First-principles data

PbSiS2Se2 (C2); DFT (r2SCAN); softest optical mode frequency at q = 0 (negative if unstable) 46.46 1/cm; orientation-averaged linear thermal expansion coefficient αL(300 K) 13.82 10⁻⁶/K; Grüneisen γ(300 K) 0.472; heat capacity Cp at room temperature 135.66 J/(mol K); S_298.15 216.36 J/(mol K)
Ge1 O8 Si1 Sn2 (No. 65); DFT (PBEsol); softest optical mode frequency at q = 0 (negative if unstable) 120.5 1/cm; relative permittivity εr (electronic contribution, averaged over directions) 4.352; orientation-averaged linear thermal expansion coefficient αL(300 K) 4.510 10⁻⁶/K; Grüneisen γ(300 K) 1.065; heat capacity Cp at room temperature 212.5 J/(mol K); S_298.15 181.8 J/(mol K)
MgSO4 (I41/amd); DFT (PBEsol); softest optical mode frequency at q = 0 (negative if unstable) 99.03 1/cm; orientation-averaged linear thermal expansion coefficient αL(300 K) 15.68 10⁻⁶/K; basal-plane linear expansion coefficient α⊥ at room temperature 21.12 10⁻⁶/K; linear expansion coefficient α∥c at room temperature 4.802 10⁻⁶/K; Grüneisen γ(300 K) 1.529; heat capacity Cp at room temperature 100.44 J/(mol K) [measured: MgSO4 (Cmcm): linear thermal expansion coefficient = 12.5 10⁻⁶/K (300 K, neutron powder diffraction), linear thermal expansion coefficient = 24.3 10⁻⁶/K (along c, 300 K, neutron powder diffraction); MgSO4 (phase not stated): heat capacity = 96.5 J/(mol K) (298 K)]
Cu3 Pt1 (No. 139); PET-OMAD-S (machine-learned potential); softest optical mode frequency at q = 0 (negative if unstable) 88.85 1/cm; orientation-averaged linear thermal expansion coefficient αL(300 K) 13.47 10⁻⁶/K; Grüneisen γ(300 K) 2.425; heat capacity Cp at room temperature 97.52 J/(mol K); S_298.15 138.16 J/(mol K)
Ir1 Ru1 Sc2 (No. 225); DFT (r2SCAN); softest optical mode frequency at q = 0 (negative if unstable) 159.6 1/cm; orientation-averaged linear thermal expansion coefficient αL(300 K) 7.747 10⁻⁶/K; Grüneisen γ(300 K) 1.650; heat capacity Cp at room temperature 94.96 J/(mol K); S_298.15 122.28 J/(mol K)
Nb1 O8 Sc1 Si2 (No. 119); DFT (PBEsol); softest optical mode frequency at q = 0 (negative if unstable) 130.3 1/cm; relative permittivity εr (electronic contribution, averaged over directions) 4.700; orientation-averaged linear thermal expansion coefficient αL(300 K) 3.135 10⁻⁶/K; Grüneisen γ(300 K) 0.781; heat capacity Cp at room temperature 200.4 J/(mol K); S_298.15 166.4 J/(mol K)
As2 Cu1 In3 Se2 (No. 115); PET-OMAD-S (machine-learned potential); softest optical mode frequency at q = 0 (negative if unstable) 40.40 1/cm; orientation-averaged linear thermal expansion coefficient αL(300 K) 6.447 10⁻⁶/K; Grüneisen γ(300 K) 0.712; heat capacity Cp at room temperature 191.76 J/(mol K); S_298.15 319.44 J/(mol K)
RhPSe (P213); DFT (r2SCAN); softest optical mode frequency at q = 0 (negative if unstable) 146.1 1/cm; orientation-averaged linear thermal expansion coefficient αL(300 K) 6.616 10⁻⁶/K; Grüneisen γ(300 K) 1.437; heat capacity Cp at room temperature 66.03 J/(mol K); S_298.15 70.35 J/(mol K)